First-principles data

r2SCAN+U+rVV10 run on MnPdO4 (space group P21/c) finished: formation energy = -1.17 eV/atom
G₀W₀@r2SCAN run on PdS₆Cl₂ (space group P2₁/c, no. 14) finished: computed electronic energy gap Eg in the G0W0 approximation = 3.25 eV
r2SCAN+rVV10 run on Ti₃W₂O₁₁Cl₂ (space group P1, no. 1) finished: density = 4.89 g cm⁻³, decomposition energy ΔEd (compound minus competing phases) = 104 meV atom⁻¹, cohesive energy per atom = 6.25 eV/atom, DOS at the Fermi level = 0.12 per eV per atom
DFT-PBEsol run on ZrWC2 (space group P-6m2) finished: Debye temperature derived from elastic moduli = 559.6 K
r2SCAN+rVV10 run on AgI (space group P-6m2) finished: magnetic moment per atom = 0.00 μB/atom
DFT-PBEsol run on CaI2 (space group Pnnm) finished: computed electronic band gap = 3.33 eV; vs measured: CaI2 (P-3m1): band gap 6.0 eV
DFT-PBE run on Ca₃Au (011) surface (space group Pnma, no. 62) finished: E_vac − EF = 2.77 eV
MACE-MPA-0 (machine-learned potential) run on AgNiSn₂ (space group P3̄m1, no. 164) finished: bulk modulus = 68 GPa
DFT-r2SCAN run on Ba(NH2)2 (space group I4mm) finished: density = 3.49 g cm⁻³, decomposition energy ΔEd (compound minus competing phases) = 85 meV atom⁻¹, cohesive energy per atom = 3.51 eV/atom; vs measured: Ba(NH2)2 (Cc): density 3.38 g/cm³ (pycnometry)
PBEsol run on SiC: 4H-SiC with 1 B, 2 C and 1 N added, and 1 Si removed, in charge state +1, structure 5a9776 finished: E_rel (start = 0) = -0.07 eV
DFT-PBEsol run on InGaBAs3 (space group Imm2) finished: lowest optical-branch frequency at the BZ center (negative for an imaginary mode) = 48.60 1/cm
DFT-r2SCAN run on Fe₃Be₈Al (space group I4̄2d, no. 122) finished: magnetic moment per atom = 0.47 μB/atom
DFT-r2SCAN run on CoWP (space group Pnma, no. 62) finished: density of states N(E) averaged over approximately EF ± 0.4 eV = 0.567 states/eV per atom
DFT-PBEsol run on Li₂Zn₃Mo₄N₈ (space group R3̄m, no. 166) finished: atomic volume = 9.4 Å3/atom
B3LYP run on Li₂Mo₃S₄ (space group R3̄, no. 148) finished: magnetic moment per atom = 0.00 μB/atom
DFT-r2SCAN run on GdB₂C (space group Cmmm, no. 65) finished: largest atom-resolved magnetic moment = 6.91 μ_B, spontaneous magnetization = 0.00 T, magnitude of the spin polarization at the Fermi level = 0.0 %, ferromagnetic stabilization energy relative to the lowest competing magnetic order = -12.1 meV per magnetic atom
DFT-HSE06 run on Tl₃VS₄ (space group I4̄3m, no. 217) finished: computed electronic band gap = 2.73 eV; vs measured: band gap 1.76 eV (cubic, photoconductivity)
DFT-PBEsol run on B2 ZrRu finished: a-axis lattice constant = 3.230 angstrom, density = 9.475 g cm⁻³, mean distance to the closest neighbouring atom = 2.797 angstrom, mean interatomic distance between zirconium and its 8 nearest neighbouring atoms = 2.797 angstrom; vs measured: a = 3.253 Å (diffraction)
DFT-r2SCAN run on VZrC2 (space group R-3m) finished: in-plane ρλ product = 12.94 10⁻¹⁶ Ω m², ρλ product along [001] = 8.890 10⁻¹⁶ Ω m²
r2SCANh run on CaCdB₂O₅ (space group P2₁/c, no. 14) finished: atomic volume = 11.7 Å3/atom
r2SCAN+U run on ordered MnBr₀.₅Cl₁.₅ (space group P2₁, no. 4) finished: density = 3.44 g cm⁻³, decomposition energy ΔEd (compound minus competing phases) = 29 meV atom⁻¹
DFT-r2SCAN run on NaBaScGe₂O₇ (space group P1̄, no. 2) finished: computed direct gap Eg^dir = 4.65 eV
DFT-r2SCAN run on RbTiF5 (space group P4/m) finished: atomic volume = 17.6 Å3/atom
DFT-r2SCAN run on LaSI (space group Pbca, no. 61) finished: computed direct gap Eg^dir = 2.66 eV